## V2O5 (space group Pnma)
r2SCAN+rVV10 results
first-neighbor distance r(V–O): 1.57 Å

## ZrTaSnS6 (space group Cm)
DFT (r2SCAN) results
remark: doubtful: it includes the strain energy of another functional's geometry
E_f: -1.14 eV per atom

## GaSbO4 (space group I41md)
DFT (r2SCAN) results
conduction-band effective mass parallel to the ab plane: 0.28 m_0
electron m* (∥ c): 0.23 m_0

## W2MoSe2S4 (space group P-6m2), Se-site F
r2SCAN+rVV10 with HSE06 band edges results
remark: further charges may be stable
number of unpaired electrons in the +1 charge state: 0.00
number of unpaired electrons in the 0 charge state: 1

## PtGa5 (space group I4/mcm)
DFT (r2SCAN) results
resistivity × MFP, worst axis: 51.2 ×10⁻¹⁶ Ω m²

## ZrFe2P2 (space group P-3m1)
DFT (r2SCAN) results
maximum spin moment within an atomic sphere: 2.01 μ_B

## TiWTc2 (space group Fm-3m), (110) surface
DFT (r2SCAN) results
H2O adsorption energy (r2SCAN): -0.88 eV
NH3 adsorption energy (r2SCAN): -1.14 eV
r²SCAN relative adsorption energy ΔΔE_ads(H2O − NH3): 0.258 eV

## CsCl-type EuS
r2SCAN+U results
mean combined spin moment of each Eu atom and the polarization it induces: 6.99 μ_B

## RbH2I3O9 (space group P1), O-site Cl, Wyck. 1a, frac. coords. 0.0 0.58 0.06
r2SCAN with HSE06 band edges results
photoluminescence linewidth at 300 K for recombination of a valence-band hole with the defect in charge state 0: 0.71 eV

## BaCdGe (space group P63/mmc), n-type carriers
r2SCAN+SOC results
remark: The undoped crystal's own electrons and holes change the coefficient by 10 μV/K or more up to 10²⁰ per cm³ at 300 K, up to 10²¹ at 600 K and up to 10²¹ at 900 K, and the second set's often at heavier doping and lower temperature too. Those values hang on the overlap, and on giving electrons and holes the same relaxation time. r2SCAN can close a real gap. HSE06 gives these bands no gap
peak thermoelectric power factor per relaxation time at 300 K: 6.6 ×10¹⁰ W/(m K² s)
peak thermoelectric power factor per relaxation time at 600 K: 21 ×10¹⁰ W/(m K² s)
peak thermoelectric power factor per relaxation time at 900 K: 33 ×10¹⁰ W/(m K² s)

## Y2Ru3RhSi4 (space group P-4m2)
DFT (r2SCAN) results
ω_p: 4.57 eV
root-mean-square Fermi velocity: 5.83 ×10⁵ m/s
product of electrical resistivity ρ and carrier mean free path λ: 14.7 ×10⁻¹⁶ Ω m²
smallest principal plasma frequency: 4.06 eV
ħω_p (max): 5.46 eV
best-axis ρλ: 11.2 ×10⁻¹⁶ Ω m²

## Ba3Ca2(PO4)3F (space group P63/m)
DFT (r2SCAN) results
E_hull: 28 meV per atom
cohesive energy per atom: 5.85 eV per atom
ρ_calc: 4.24 g/cm^3

## BiScO3 (space group R-3)
DFT (r2SCAN) results
specific heat at constant volume at 298 K: 0.343 J g⁻¹ K⁻¹

## Fr2AgAs (space group Cmcm)
r2SCAN+rVV10 results
first-neighbor distance r(Ag–As): 2.53 Å
first-neighbor distance r(Fr–Ag): 3.80 Å

## Pd2ZnIn (space group P4/mmm), neutral vacant In site, 32-atom supercell
DFT (r2SCAN) results
DOS within ~0.4 eV of E_F: 0.379 states/eV per atom

## MgIn2SnN4 (space group Pmm2)
HISS results
calculated minimum direct band gap: 2.036 eV

## Tm2O3 (space group Ia-3)
DFT (r2SCAN) results
average phonon frequency of the Tm atoms: 149 cm⁻¹
average phonon frequency of the O atoms: 428 cm⁻¹

## BaIn2Se4 (space group I422), at 300 kelvin
r2SCAN+rVV10 results
median group speed of heat-carrying modes in the direction of best heat conduction: 1.5 km s⁻¹
κ-weighted median phonon lifetime for transport along the most conductive direction: 12 ps

## AuPdSn (space group F-43m)
DFT (LDA) results
E_f: -0.13 eV per atom

## Bi2ScAlO6 (space group R3), +1.5% (0001) biaxial strain, out-of-plane dimension fixed
DFT (r2SCAN) results
lowest zone-centre optic mode frequency (negative when imaginary): 67.64 cm⁻¹
mean high-frequency relative permittivity: 5.363
long-wavelength index of refraction (isotropic average): 2.316
extraordinary minus ordinary refractive index: -0.069

## La4ScTe7 (space group Cm)
r2SCAN+rVV10 results
average Bader charge of La: 1.69 e
average Bader charge of Sc: 1.65 e
average Bader charge of Te: -1.20 e

## CH4N4O2 (space group Fdd2)
r2SCAN+rVV10 results
splitting of the top two valence bands: 0.00 eV

## Sr2Ag2In (space group C2/c), (1 0 0) facet, 20.5 Å thick film
DFT (PBEsol) results
work function: 2.52 eV

## LaZnSi (space group P-6m2)
DFT (LDA) results
DOS within ~0.4 eV of E_F: 0.668 states/eV per atom

## beta-NiH
DFT (r2SCAN) results
interband ε_2 at 0.5 eV: 24
interband ε_2 at 0.75 eV: 36
interband ε_2 at 1 eV: 26
interband ε_2 at 1.25 eV: 18
interband ε_2 at 1.5 eV: 13
interband ε_2 at 2 eV: 10

## Al2O3 (space group Pnma)
DFT (PBEsol) results
cell volume per atom: 11.0 Å³/atom
expt.: Al2O3 (R-3c): volume 8.53 Å³/atom (diffraction)

## Y4Mg3Ru (space group P4/mmm)
DFT (r2SCAN) results
EFG V_zz (Ru): 0.70 ×10²¹ V/m²
EFG asymmetry parameter η at the Ru site: 0.00
magnitude of C_Q(Ru): 7.73 MHz
maximum ruthenium nuclear quadrupole resonance (NQR) frequency: 2.32 MHz

## LiAsTeO6 (space group R3)
DFT (r2SCAN) results
shear modulus G: 130 GPa
elastic modulus: 303 GPa

## Fe4CoB3 (space group Cmcm)
r2SCAN+DMFT at 600 K with a fixed double counting results
magnetic-ion character at the poorer band edge in DMFT, set to 0 if gapless or if a wide band determines the gap: 0.00 %

## MgHf3Co8 (space group P3m1)
DFT (r2SCAN) results
density of states at the Fermi level: 1.02 per eV per atom

## Ir2TaIn (space group P4/mmm)
DFT (r2SCAN) results
average Bader charge of Ir: -1.11 e
average Bader charge of Ta: 1.50 e
average Bader charge of In: 0.73 e

## Sc6SiTe3Se2 (space group C2/m)
DFT (r2SCAN) results
elastic constant C46: 15.6 GPa